compound, symmetry, case, observed, functional, remark, result
orthorhombic NaGdTiO4, Pbcm, -, -, r2SCAN, -, shear modulus 53.2 GPa; Young's modulus 139 GPa; Poisson ratio 0.30; density 5.49 g/cm³; hydrostatic bulk modulus 118 GPa; universal anisotropy index 0.74
LaBS3, P21/m, "(100) surface, 10.0 Å film", "bulk LaBS3 (Pna21): band gap = 2.9 eV (powder, diffuse reflectance)", LDA, -, calculated smallest direct gap 1.680 eV
chalcopyrite MgSiAs2, -, -, -, G0W0 from r²SCAN (with r²SCAN's spin-orbit coupling added), -, calculated least direct gap by G0W0 with spin-orbit coupling 2.07 eV; calculated excess of the least direct gap over the band gap by G0W0 with spin-orbit coupling 0.00 eV
BaYPt, P4/nmm, -, -, r2SCAN, -, mean Bader basin volume (Ba) 32.9 Å³; mean Bader basin volume (Y) 17.9 Å³; mean Bader basin volume (Pt) 43.4 Å³
rhombohedral Li2AgCrCl6, R3, -, -, HSE06, -, sizes of the largest moments within atomic spheres (Cr) 2.79 μB
triclinic K2Pd(SO4)2, P-1, -, -, r2SCAN, -, "electrons per atom (filled shells, O 2p) 4.9; band centre from the valence band top (filled shells, O 2p) -3.70 eV"
trigonal Y6Ge3S14, P3, -, -, r2SCAN, -, calculated least direct gap 1.62 eV
tetragonal NiAu4Cu, P4/mmm, -, -, PBEsol, -, lowest optical phonon at the zone centre (negative if imaginary) 53.00 cm⁻¹
Ca3Pd2P3, Cmcm, -, -, r2SCAN, -, reflectance (450 nm) 36 %; reflectance (550 nm) 34 %; reflectance (633 nm) 34 %; reflectance (650 nm) 34 %
trigonal YRhPt2Ge2, P-3m1, -, -, r2SCAN, -, mean Bader basin volume (Y) 14.8 Å³; mean Bader basin volume (Rh) 15.6 Å³; mean Bader basin volume (Pt) 22.4 Å³; mean Bader basin volume (Ge) 14.4 Å³
tetragonal Y2Pt4InGa3, P-4m2, -, -, r2SCAN, -, field gradient Vzz (Y) 5.34 ×10²¹ V/m²; field gradient's asymmetry (Y) 0.05; field gradient Vzz (In) -9.34 ×10²¹ V/m²; field gradient's asymmetry (In) 0.00; quadrupole coupling size (In) 174 MHz; highest NQR line (In) 29.0 MHz
monoclinic TaSb2(10-1) grown on tetragonal SrS2(100), -, -, -, r²SCAN+rVV10, this method failed a lab check: work of separation, work of separation 0.68 J/m²
rhombohedral TaNb6In, R-3m, -, -, r2SCAN, -, magnetic moment 0.00 μB/atom
tetragonal CaMg2InO, P4/mmm, -, -, PBEsol, -, formation energy -1.16 eV/atom
orthorhombic Ca2LaRh, Pnma, -, -, r2SCAN, -, volume 31.4 Å³/atom
orthorhombic MnNi14Pt, Amm2, -, -, r²SCAN + spin-orbit coupling, -, magnetic anisotropy constant 0.045 MJ/m³; magnetic anisotropy energy 0.0033 meV per magnetic atom; spin magnetisation 0.94 T